Q: What does r2SCAN+U give for CaMoF6 (space group R-3)?
A: The ab-plane effective electron mass is 23 m_e and the electron mass parallel to the c-axis is 14 m_e.

Q: What does DFT (PBEsol) give for the WGeAs (100) surface (space group C2/m) (12.0 Å thick)?
A: The surface energy σ is 1.7 J/m^2.

Q: What does r2SCAN meta-GGA give for Ag₁₂ZnAl₆ (space group R-3) (remark: metallic, and in good metals electrons carry most of the heat)?
A: The B/G ratio is 3.30, the compressional wave velocity is 4.31 km s⁻¹, the transverse wave speed c_T is 2.00 km s⁻¹, the mean sound speed is 2.25 km s⁻¹, the Debye temperature (Θ_D) is 264 K and the minimum lattice thermal conductivity κ_min is 0.72 W/(m K).

Q: What does r2SCAN+rVV10 give for Rb₂TlTeS (space group P2₁/m)?
A: The Tl 6s partial density of states at the Fermi level per eV per Tl atom is 0.15, the Tl 6p partial density of states at the Fermi level per eV per Tl atom is 0.063, the Te 5s partial density of states at the Fermi level per eV per Te atom is 0.014, the Te 5p partial density of states at the Fermi level per eV per Te atom is 0.25 and the S 3p partial density of states at the Fermi level per eV per S atom is 0.092.

Task: estimate the r2SCAN meta-GGA result for TaNb2Ru (space group P4/mmm).
Answer: magnitude of C_Q(Nb) 7.93 MHz, highest pure quadrupole resonance frequency of niobium 1.25 MHz, V_zz at the Ru nucleus 8.23 ×10²¹ V/m², EFG asymmetry parameter η at the Ru site 0.00, magnitude of C_Q(Ru) 91.6 MHz and highest pure quadrupole resonance frequency of ruthenium 27.5 MHz

Q: What does r2SCAN meta-GGA give for orthorhombic lanthanum titanium trioxide (uniaxial strain ∥ [001]: -1.6%)?
A: The average volume per atom is 12 Å3/atom.
Measurements on unstrained LaTiO3 (Pnma) find a volume of 12.52 Å³/atom (diffraction).

Task: estimate the HSE06 hybrid DFT result for FeSi-type RuGe.
Answer: calculated bandgap energy 0.6 eV
Experimentally, RuGe (P213) has a band gap of 0.15 eV (B20 cubic, ceramic, electrical resistivity).

Task: estimate the r2SCAN+rVV10 and r2SCAN result for Ba2Cu2ThSe5 (space group C2/m).
Answer: average LO phonon energy 20 meV